r2SCAN meta-GGA predicts that orthorhombic Zr3CuC (No. 63) (remark: metallic, and in good metals electrons carry most of the heat) has a Wiedemann–Franz estimate of the electron thermal conductivity in PBEsol at 300 K of 18 W/m·K, a bulk-to-shear modulus ratio of 2.02, a vl of 5.83 km/s, a transverse sound velocity of 3.18 km/s, an average sound velocity of 3.55 km/s, a Debye characteristic temperature of 409 K and an amorphous limit of the lattice thermal conductivity of 1.0 W/m·K.
r2SCAN meta-GGA gives tetragonal WRu3Si2 (No. 123) (remark: metallic, and in good metals electrons carry most of the heat) a Wiedemann–Franz estimate of the electron thermal conductivity in PBEsol at 300 K of 47 W/m·K, a bulk-to-shear modulus ratio of 2.11, a vl of 6.56 km/s, a transverse sound velocity of 3.54 km/s, an average sound velocity of 3.95 km/s, a Debye characteristic temperature of 499 K and an amorphous limit of the lattice thermal conductivity of 1.4 W/m·K.
r2SCAN meta-GGA predicts that monoclinic Ni4B3 (No. 15) (temperature: 300 K) (remark: metallic, and in good metals electrons carry most of the heat; the lattice part leaves out scattering by electrons, so may be too high) has a Wiedemann–Franz estimate of the electron thermal conductivity in PBEsol at 300 K of 22 W/m·K, a lattice contribution to the thermal conductivity of 6.6 W/m·K, an isotopically pure lattice thermal conductivity of 6.8 W/m·K, a lattice contribution to the thermal conductivity with 100 nm grains of 4.9 W/m·K, a lattice thermal diffusivity (D_lat) of 1.7 mm²/s, a CV/V of 3.85 MJ/(m³ K) and an anharmonic linewidth/frequency (heat-capacity-weighted, %) of 1.6.
r2SCAN meta-GGA predicts that tetragonal Sc3NiRu2 (No. 123) (remark: metallic, and in good metals electrons carry most of the heat) has an electronic thermal conductivity κe at 300 K estimated using the Wiedemann-Franz law of 110 W/m·K, a bulk-to-shear modulus ratio of 2.16, a vl of 5.73 km/s, a transverse sound velocity of 3.07 km/s, an average sound velocity of 3.43 km/s, a Debye characteristic temperature of 404 K and an amorphous limit of the lattice thermal conductivity of 1.0 W/m·K.
r2SCAN meta-GGA gives orthorhombic LaPdAg2 (No. 63) (remark: metallic, and in good metals electrons carry most of the heat) an electronic thermal conductivity κe at 300 K estimated using the Wiedemann-Franz law of 29 W/m·K, a bulk-to-shear modulus ratio of 3.83, a vl of 3.63 km/s, a transverse sound velocity of 1.60 km/s, an average sound velocity of 1.80 km/s, a Debye characteristic temperature of 193 K and an amorphous limit of the lattice thermal conductivity of 0.49 W/m·K.
r2SCAN meta-GGA predicts that tetragonal La2Sc2Si2N (No. 139) (remark: metallic, and in good metals electrons carry most of the heat) has an electronic thermal conductivity κe at 300 K estimated using the Wiedemann-Franz law of 4.6 W/m·K, a bulk-to-shear modulus ratio of 1.45, a vl of 5.85 km/s, a transverse sound velocity of 3.51 km/s, an average sound velocity of 3.88 km/s, a Debye characteristic temperature of 413 K and an amorphous limit of the lattice thermal conductivity of 0.91 W/m·K.
r2SCAN meta-GGA predicts that monoclinic Sc5HfN5 (No. 12) (remark: metallic, and in good metals electrons carry most of the heat) has an electronic thermal conductivity κe at 300 K estimated using the Wiedemann-Franz law of 37 W/m·K, a bulk-to-shear modulus ratio of 1.32, a vl of 8.24 km/s, a transverse sound velocity of 5.06 km/s, an average sound velocity of 5.58 km/s, a Debye characteristic temperature of 716 K and an amorphous limit of the lattice thermal conductivity of 1.9 W/m·K.
r2SCAN meta-GGA gives tetragonal Zr2CoAl8 (No. 123) (remark: metallic, and in good metals electrons carry most of the heat) an electronic thermal conductivity κe at 300 K estimated using the Wiedemann-Franz law of 50 W/m·K, a bulk-to-shear modulus ratio of 1.42, a vl of 7.33 km/s, a transverse sound velocity of 4.42 km/s, an average sound velocity of 4.89 km/s, a Debye characteristic temperature of 573 K and an amorphous limit of the lattice thermal conductivity of 1.4 W/m·K.
r2SCAN meta-GGA predicts that tetragonal La2ZnN2 (No. 139) (remark: metallic, and in good metals electrons carry most of the heat) has a Wiedemann–Franz estimate of the electron thermal conductivity in PBEsol at 300 K of 22 W/m·K, a bulk-to-shear modulus ratio of 1.68, a vl of 5.28 km/s, a transverse sound velocity of 3.04 km/s, an average sound velocity of 3.38 km/s, a Debye characteristic temperature of 383 K and an amorphous limit of the lattice thermal conductivity of 0.92 W/m·K.
As measured, NiSi (Pnma) has a Debye temperature of 497 K (single crystal, calorimetric, T^3 term of the low-temperature specific heat). r2SCAN meta-GGA predicts that CsCl-type NiSi (remark: metallic, and in good metals electrons carry most of the heat) has an electronic thermal conductivity κe at 300 K estimated using the Wiedemann-Franz law of 38 W/m·K, a bulk-to-shear modulus ratio of 7.20, a vl of 6.02 km/s, a transverse sound velocity of 2.06 km/s, an average sound velocity of 2.34 km/s, a Debye characteristic temperature of 314 K and an amorphous limit of the lattice thermal conductivity of 1.1 W/m·K.
Experimentally, Cu (Fm-3m) has a longitudinal speed of sound of 5010 m/s, or 5.01 km/s (298 K, rolled), a transverse speed of sound of 2.27 km/s (298 K), a mean speed of sound of 2.612 km/s (Debye average of CRC Handbook measured speeds) and a Debye temperature of 315 K (3-layer polytype, calorimetric, fitted where Cm = half of 3R). r2SCAN meta-GGA predicts that fcc Cu (remark: metallic, and in good metals electrons carry most of the heat) has an electronic thermal conductivity κe at 300 K estimated using the Wiedemann-Franz law of 430 W/m·K, a bulk-to-shear modulus ratio of 2.84, a vl of 5.10 km/s, a transverse sound velocity of 2.50 km/s, an average sound velocity of 2.81 km/s, a Debye characteristic temperature of 371 K and an amorphous limit of the lattice thermal conductivity of 1.1 W/m·K.
r2SCAN meta-GGA predicts that orthorhombic TiNb6Ga (No. 38) (remark: metallic, and in good metals electrons carry most of the heat) has an electronic thermal conductivity κe at 300 K estimated using the Wiedemann-Franz law of 12 W/m·K, a bulk-to-shear modulus ratio of 5.02, a vl of 5.02 km/s, a transverse sound velocity of 1.99 km/s, an average sound velocity of 2.26 km/s, a Debye characteristic temperature of 258 K and an amorphous limit of the lattice thermal conductivity of 0.74 W/m·K.